When PtHg2 (#123) is calculated with PET-OMAD-S (machine-learned potential), the G_VRH is 29.04 GPa, the aggregate Young's modulus Y (VRH) is 79.43 GPa, the stiffness matrix element C11 is 155.4 GPa, the stiffness matrix element C12 is 39.13 GPa, the stiffness matrix element C13 is 87.88 GPa and the stiffness matrix element C33 is 191.8 GPa.

We ran PET-OMAD-S (machine-learned potential) on TiMoN (I-4m2) and found that its G_VRH is 105.7 GPa, its aggregate Young's modulus Y (VRH) is 273.4 GPa, its stiffness matrix element C11 is 428.7 GPa, its stiffness matrix element C12 is 128.5 GPa, its stiffness matrix element C13 is 165.5 GPa and its stiffness matrix element C33 is 256.6 GPa.

When B1 potassium bromide is calculated with DFT (PBEsol), the G_VRH is 8.17 GPa, the aggregate Young's modulus Y (VRH) is 20.84 GPa, the stiffness matrix element C11 is 37.01 GPa, the stiffness matrix element C12 is 4.80 GPa, the stiffness matrix element C44 is 4.99 GPa and the highest phonon frequency at q = 0 for the cell used in the calculation is 122.7 cm^-1. As measured, it has a shear modulus of 7.2 GPa (rocksalt), a Young's modulus of 26.9 GPa (cubic, single crystal), a C11 of 34.9 GPa (single crystal, 298 K), a C12 of 5.7 GPa (295 K) and a C44 of 5.05 GPa (adiabatic).

When Zn4SSeTe2 (#8) is calculated with SevenNet-l3i5 (machine-learned potential), the G_VRH is 20.24 GPa and the aggregate Young's modulus Y (VRH) is 53.89 GPa.

We ran PET-OMAD-S (machine-learned potential) on CsCl-type PdCa (#221) and found that its G_VRH is 18.71 GPa, its aggregate Young's modulus Y (VRH) is 50.82 GPa, its stiffness matrix element C11 is 72.58 GPa, its stiffness matrix element C12 is 53.20 GPa, its stiffness matrix element C44 is 29.01 GPa and its polycrystalline Poisson's ratio ν (Hill average) is 0.358.

When LuLi (Pm-3m) is calculated with PET-MAD-S 1.6 (machine-learned potential), the G_VRH is 21.88 GPa, the aggregate Young's modulus Y (VRH) is 57.45 GPa, the stiffness matrix element C11 is 73.34 GPa, the stiffness matrix element C12 is 40.14 GPa, the stiffness matrix element C44 is 26.32 GPa and the polycrystalline Poisson's ratio ν (Hill average) is 0.313.

We ran DFT (PBEsol) on RuRhAl2 (#123) (1/1 SL) and found that its G_VRH is 120.1 GPa, its aggregate Young's modulus Y (VRH) is 304.0 GPa, its directionally averaged bare plasma frequency is 5.839 eV, its bare in-plane plasma frequency ωp,ab is 5.858 eV, its ωp ∥ c is 5.802 eV and its direction-averaged ρλ is 10.53 10⁻¹⁶ Ω m².

We ran SevenNet-0 (machine-learned potential) on TiVO4 (#26) and found that its G_VRH is 19.09 GPa, its aggregate Young's modulus Y (VRH) is 52.23 GPa, its polycrystalline Poisson's ratio ν (Hill average) is 0.368, its longitudinal acoustic velocity (polycrystalline average) is 5.853 km/s, its S-wave velocity of the polycrystalline material is 2.677 km/s and its elastic-constant Debye temperature TD is 349.9 K.

We ran PET-OMAD-S (machine-learned potential) on Na2Te (Fm-3m) and found that its G_VRH is 9.51 GPa, its aggregate Young's modulus Y (VRH) is 24.46 GPa, its stiffness matrix element C11 is 30.91 GPa, its stiffness matrix element C12 is 13.19 GPa, its stiffness matrix element C44 is 9.97 GPa and its polycrystalline Poisson's ratio ν (Hill average) is 0.286.

We ran DFT (PBE) on Li2PdH4 (I4/mmm) and found that its G_VRH is 11.60 GPa, its aggregate Young's modulus Y (VRH) is 31.01 GPa, its stiffness matrix element C11 is 86.83 GPa, its stiffness matrix element C12 is 6.62 GPa and its stiffness matrix element C13 is 8.08 GPa.

When AlB3As4 (#215) is calculated with PET-OMAD-S (machine-learned potential), the G_VRH is 71.04 GPa, the aggregate Young's modulus Y (VRH) is 174.8 GPa, the highest phonon frequency at q = 0 for the cell used in the calculation is 639.1 cm^-1, the ΔE_mix vs. F-43m AlAs and F-43m BAs is 205.3 meV per atom, the polycrystalline Poisson's ratio ν (Hill average) is 0.230 and the calculated Vickers hardness (empirical relation) is 10.73 GPa.

We ran PET-OMat-S (machine-learned potential) on L12 ZrAl3 (Pm-3m) and found that its G_VRH is 63.40 GPa, its aggregate Young's modulus Y (VRH) is 158.4 GPa, its stiffness matrix element C11 is 172.9 GPa, its stiffness matrix element C12 is 71.42 GPa, its stiffness matrix element C44 is 73.56 GPa and its polycrystalline Poisson's ratio ν (Hill average) is 0.249. When ZrAl3 (tetragonal, I4/mmm) is measured, the Young's modulus is 196 GPa. When ZrAl3 (I4/mmm) is measured, the Poisson's ratio is 0.19 (single crystal).

We ran PET-OMAD-S (machine-learned potential) on Li4SeS (#123) and found that its G_VRH is 27.97 GPa, its aggregate Young's modulus Y (VRH) is 67.27 GPa, its highest phonon frequency at q = 0 for the cell used in the calculation is 480.8 cm^-1, its ΔE_mix vs. Fm-3m Li2S and Fm-3m Li2Se is 6.001 meV per atom, its polycrystalline Poisson's ratio ν (Hill average) is 0.202 and its longitudinal acoustic velocity (polycrystalline average) is 5.632 km/s.

We ran MACE-MPA-0 (machine-learned potential) on Al2PAs (R-3m) and found that its G_VRH is 43.21 GPa, its aggregate Young's modulus Y (VRH) is 112.3 GPa, its stiffness matrix element C11 is 150.0 GPa, its stiffness matrix element C12 is 64.30 GPa, its stiffness matrix element C13 is 68.00 GPa and its stiffness matrix element C33 is 140.3 GPa.

We ran DFT (PBEsol) on rock-salt lanthanum monophosphide and found that its G_VRH is 45.57 GPa, its aggregate Young's modulus Y (VRH) is 114.3 GPa, its stiffness matrix element C11 is 178.6 GPa, its stiffness matrix element C12 is 27.08 GPa, its stiffness matrix element C44 is 32.02 GPa and its highest phonon frequency at q = 0 for the cell used in the calculation is 222.2 cm^-1.

When GaAlSb2 (#115) is calculated with PET-OMAD-S (machine-learned potential), the G_VRH is 27.56 GPa, the aggregate Young's modulus Y (VRH) is 69.33 GPa, the stiffness matrix element C11 is 89.86 GPa, the stiffness matrix element C12 is 17.71 GPa, the stiffness matrix element C13 is 35.46 GPa and the stiffness matrix element C33 is 72.77 GPa.

When VW2MoC4 (Pmm2) is calculated with SevenNet-0 (machine-learned potential), the G_VRH is 129.9 GPa, the aggregate Young's modulus Y (VRH) is 347.0 GPa, the polycrystalline Poisson's ratio ν (Hill average) is 0.335, the longitudinal acoustic velocity (polycrystalline average) is 6.771 km/s, the S-wave velocity of the polycrystalline material is 3.371 km/s and the elastic-constant Debye temperature TD is 519.0 K.

We ran MACE-MPA-0 (machine-learned potential) on B2 CuPd and found that its G_VRH is 44.55 GPa, its aggregate Young's modulus Y (VRH) is 121.2 GPa, its stiffness matrix element C11 is 160.9 GPa, its stiffness matrix element C12 is 135.3 GPa, its stiffness matrix element C44 is 95.65 GPa and its polycrystalline Poisson's ratio ν (Hill average) is 0.360.

When vacancy-ordered double perovskite cesium hexaiodohafnate is calculated with optB88-vdW, the G_VRH is 7.05 GPa, the aggregate Young's modulus Y (VRH) is 18.00 GPa, the stiffness matrix element C11 is 19.32 GPa, the stiffness matrix element C12 is 10.52 GPa and the stiffness matrix element C44 is 9.67 GPa.

We ran PET-OMAD-S (machine-learned potential) on BaZn (#221) and found that its G_VRH is 15.45 GPa, its aggregate Young's modulus Y (VRH) is 37.94 GPa, its stiffness matrix element C11 is 39.66 GPa, its stiffness matrix element C12 is 15.00 GPa, its stiffness matrix element C44 is 17.97 GPa and its polycrystalline Poisson's ratio ν (Hill average) is 0.228.

We ran DFT (PBEsol) on ScAlN2 (#160) and found that its G_VRH is 56.47 GPa, its aggregate Young's modulus Y (VRH) is 152.2 GPa, its stiffness matrix element C11 is 277.0 GPa, its stiffness matrix element C12 is 110.4 GPa and its stiffness matrix element C13 is 98.35 GPa.

We ran DFT-LDA on galena (lead monosulfide) (rock-salt (B1) input geometry) and found that its G_VRH is 35.12 GPa, its aggregate Young's modulus Y (VRH) is 89.73 GPa, its stiffness matrix element C11 is 168.0 GPa, its stiffness matrix element C12 is 16.73 GPa, its stiffness matrix element C44 is 19.80 GPa and its polycrystalline Poisson's ratio ν (Hill average) is 0.277. Experiment gives it a shear modulus of 33 GPa (cubic, polycrystal, 293 K, isotropic average from single-crystal data), a Young's modulus of 70.2 GPa (rock salt, ultrasonic sound velocity), a C11 of 127 GPa (galena, single crystal, 298 K), a C12 of 29.8 GPa (300 K), a C44 of 24.8 GPa (300 K) and a Poisson's ratio of 0.28 (rock salt, ultrasonic sound velocity).

We ran DFT (PBEsol) on c-boron nitride and found that its G_VRH is 389.9 GPa, its aggregate Young's modulus Y (VRH) is 874.6 GPa, its stiffness matrix element C11 is 791.9 GPa, its stiffness matrix element C12 is 182.2 GPa and its stiffness matrix element C44 is 459.6 GPa. When BN (F-43m) is measured, the shear modulus is 409 GPa (cubic), the Young's modulus is 850 GPa (cubic, ceramic, 298 K), the C11 is 820 GPa, the C12 is 190 GPa (cubic (c-BN)) and the C44 is 480 GPa (cubic).

When Ag (Fm-3m) is calculated with DFT (PBEsol) (remark: doubtful), the G_VRH is 35.59 GPa, the aggregate Young's modulus Y (VRH) is 97.10 GPa, the stiffness matrix element C11 is 144.6 GPa, the polycrystalline Poisson's ratio ν (Hill average) is 0.364, the longitudinal acoustic velocity (polycrystalline average) is 3.933 km/s and the S-wave velocity of the polycrystalline material is 1.817 km/s. As measured, it has a shear modulus of 28 GPa (approximate), a Young's modulus of 82.7 GPa (isotropic), a C11 of 122.2 GPa (fcc, single crystal, 298 K, adiabatic), a Poisson's ratio of 0.37 (fcc), a longitudinal speed of sound of 3.6 km/s (isotropic) and a transverse speed of sound of 1.61 km/s (polycrystal, 295 K).

When CaGeO3 (R-3c) is calculated with DFT (PBEsol), the G_VRH is 33.74 GPa, the aggregate Young's modulus Y (VRH) is 87.88 GPa, the stiffness matrix element C11 is 162.2 GPa, the stiffness matrix element C12 is 69.49 GPa and the stiffness matrix element C13 is 45.29 GPa. As measured, CaGeO3 (Pnma) has a shear modulus of 109.5 GPa (ultrasonic interferometry with synchrotron X-rays).

We ran SevenNet-0 (machine-learned potential) on B2 HfRu and found that its G_VRH is 27.28 GPa, its aggregate Young's modulus Y (VRH) is 78.30 GPa, its stiffness matrix element C11 is 232.1 GPa, its stiffness matrix element C12 is 186.2 GPa, its stiffness matrix element C44 is 30.63 GPa and its polycrystalline Poisson's ratio ν (Hill average) is 0.435.

When Ti3InGe (#221) is calculated with PET-OMAD-S (machine-learned potential), the G_VRH is 27.98 GPa, the aggregate Young's modulus Y (VRH) is 76.55 GPa, the stiffness matrix element C11 is 232.7 GPa, the stiffness matrix element C12 is 28.39 GPa, the stiffness matrix element C44 is 6.88 GPa and the polycrystalline Poisson's ratio ν (Hill average) is 0.368.

When SnSi3 (P3m1) is calculated with PET-OMAD-S (machine-learned potential), the G_VRH is 36.11 GPa, the aggregate Young's modulus Y (VRH) is 92.58 GPa, the stiffness matrix element C11 is 120.5 GPa, the stiffness matrix element C12 is 48.92 GPa, the stiffness matrix element C13 is 37.79 GPa and the stiffness matrix element C33 is 147.3 GPa.

We ran DFT (PBEsol) on B20 cobalt monosilicide and found that its G_VRH is 128.0 GPa, its aggregate Young's modulus Y (VRH) is 326.4 GPa, its stiffness matrix element C11 is 407.2 GPa, its stiffness matrix element C12 is 158.6 GPa, its stiffness matrix element C44 is 130.6 GPa and its polycrystalline Poisson's ratio ν (Hill average) is 0.275. Experimentally, it has a C11 of 345.3 GPa (single crystal, 300 K), a C12 of 133.2 GPa (single crystal, 6.5 K, sound velocities) and a C44 of 115.9 GPa (single crystal, 300 K).

When Sc2TiB6 (#166) is calculated with PET-OMAD-S (machine-learned potential), the G_VRH is 201.0 GPa, the aggregate Young's modulus Y (VRH) is 451.9 GPa, the highest phonon frequency at q = 0 for the cell used in the calculation is 826.8 cm^-1, the ΔE_mix vs. P6/mmm TiB2 and P6/mmm ScB2 is 1.997 meV per atom, the polycrystalline Poisson's ratio ν (Hill average) is 0.124 and the longitudinal acoustic velocity (polycrystalline average) is 10.80 km/s.

We ran DFT (PBEsol) on niobium monophosphide (NbP) (#109) (under 3 GPa) and found that its G_VRH is 117.4 GPa, its aggregate Young's modulus Y (VRH) is 298.1 GPa, its stiffness matrix element C11 is 364.4 GPa, its stiffness matrix element C12 is 180.8 GPa, its stiffness matrix element C13 is 146.4 GPa and its stiffness matrix element C33 is 288.4 GPa. Experimentally, NbP (tetragonal non-centrosymmetric, I41md) at ambient pressure has a C11 of 350 GPa (single crystal, 77 K, ultrasound pulse-echo) and a C33 of 270 GPa (single crystal, 77 K, ultrasound pulse-echo).

When hexagonal La2O2S (P-3m1) is calculated with DFT (PBEsol), the G_VRH is 53.44 GPa, the aggregate Young's modulus Y (VRH) is 137.6 GPa, the stiffness matrix element C11 is 174.7 GPa, the stiffness matrix element C12 is 81.85 GPa and the stiffness matrix element C13 is 73.18 GPa.